Calculated properties

| crystal | symmetry | method | result | expt. |
|---|---|---|---|---|
| Hf3Si | Pm-3m, no. 221 | PBEsol | mean Fermi velocity 3.644 10⁵ m/s; Drude plasma energy (mean over directions) 4.580 eV; resistivity times mean free path, ρλ (mean over directions) 11.16 10⁻¹⁶ Ω m² | - |
| KAg2NpBr8 | P-1, no. 2 | r2SCAN+U | magnetic moment 0.00 μB per atom | - |
| VRh2Zn | P4/mmm, no. 123 | r2SCAN | states at the Fermi level 0.53 per eV per atom | - |
| Tl3Sc(BO3)2 | P-3m1, no. 164 | r2SCAN | mean Bader basin volume (Tl) 26.7 Å³; mean Bader basin volume (Sc) 8.3 Å³; mean Bader basin volume (B) 1.6 Å³; mean Bader basin volume (O) 14.5 Å³ | - |
| CsPbCl5 | Immm | HSE06 | calculated band gap 2.21 eV | - |
| LiCuIn2Se4 | I-4, no. 82 | HSE06 | calculated least direct gap 1.53 eV | LiCuIn2Se4 (alloy, I-42d): band gap = 1.5 eV |
| WCoRu | Imm2, no. 44 | PBEsol | magnetic moment 0.30 μB per atom | - |
| SbO2H5Cl6 | C2/c, no. 15 | r2SCAN+rVV10 | elastic constant (C44) 5.4 GPa; elastic constant (C55) 5.7 GPa; elastic constant (C66) 8.8 GPa; elastic constant (C15) 1.4 GPa; elastic constant (C25) -2.8 GPa; elastic constant (C35) 1.9 GPa | - |